First-principles data

Crystal, Space group, Method, Result, experiment
Ba₂CrNbO₆, P6₃/mmc, DFT-HSE06, max abs(m) in Cr atomic spheres 2.38 Bohr magnetons, -
MnO₄V, Cm, DFT-HSE06, max abs(m) in Mn atomic spheres 3.36 Bohr magnetons; max abs(m) in V atomic spheres 0.15 Bohr magnetons, -
CCrNa₂O₇Si, P2₁/m, DFT-HSE06, max abs(m) in Cr atomic spheres 1.70 Bohr magnetons, -
Co2Ni4Ga2C, P4/mmm, DFT-HSE06, max abs(m) in Co atomic spheres 1.51 Bohr magnetons; max abs(m) in Ni atomic spheres 0.73 Bohr magnetons, -
As₂Na₂OTi₂, I4/mmm, DFT-HSE06, max abs(m) in Ti atomic spheres 0.55 Bohr magnetons, -
Rb2MnO3, Cmcm, DFT-HSE06, max abs(m) in Mn atomic spheres 2.45 Bohr magnetons, -
Ag₅Cl₁₂Mn₂, C2/m, DFT-HSE06, max abs(m) in Mn atomic spheres 4.44 Bohr magnetons; max abs(m) in Ag atomic spheres 0.36 Bohr magnetons; max abs(m) in Cl atomic spheres 0.13 Bohr magnetons, -
AgFe₂Mo₃O₁₂, P-1, DFT-HSE06, max abs(m) in Fe atomic spheres 4.05 Bohr magnetons, "ordered moment 4.62 μB (triclinic, alpha-NaFe2(MoO4)3 type, for Fe, 5 K, neutron powder diffraction)"